First-principles data

Crystal; Symmetry; Case; Functional; Result; experimental value
Ra(N3)F; P4/nmm, tetragonal; -; HSE06 hybrid DFT; "computed smallest direct gap 5.83 eV; bandgap calculated with spin–orbit coupling (SOC) 5.50 eV; mass density 5.24 g cm⁻³; energy relative to the most stable decomposition products 80 meV atom⁻¹"; -
Hf3Se2; I4/mmm, tetragonal; -; r2SCAN meta-GGA; "free-carrier plasma frequency 3.5 eV; root mean square electron velocity on the Fermi surface 0.60 ×10⁶ m/s; DOS at E_F summed over both spin channels 0.29 per eV per atom; λ_ep 0.28; transport electron-phonon coupling constant 0.33; phonon energy ħω where cumulative λ_tr(ω) reaches λ_tr/2 10 meV"; -
rock-salt aluminium nitride; -; -; HSE06 hybrid DFT; "computed smallest direct gap 7.27 eV; bandgap calculated with spin–orbit coupling (SOC) 6.07 eV"; "AlN (F-43m): smallest direct gap 5.93 eV (film, spectroscopic ellipsometry); AlN (phase not stated): band gap 6.2 eV (298 K, second group's measurement, ±0.1 eV, optical absorption)"
K3SiF7; P4/mbm; (310) surface; r2SCAN+rVV10; surface energy per unit area 0.4 J m⁻²; -
C18H20N4; P-1, triclinic; -; r2SCAN+rVV10; "effective hole mass 3° away from the [110] direction 1.8 m₀; hole eff. mass (4° from ab-plane normal) 28 m₀"; -
Cu2(OH)3Cl; P21/m; -; r2SCAN+rVV10; B_0 49 GPa; -
AgMnAs2O7; C2; -; r2SCAN+U and HSE06; "high-frequency relative permittivity 4.14; ionic part of the relative permittivity 6.75; index of refraction (n) 2.03; birefringence Δn 0.194; sub-bandgap reflectance 0.116; optical polarizability 16.9 Å³ per formula unit"; -
BaSrCu2O4; P4/mmm, tetragonal; -; r2SCAN meta-GGA; B_0 118 GPa; -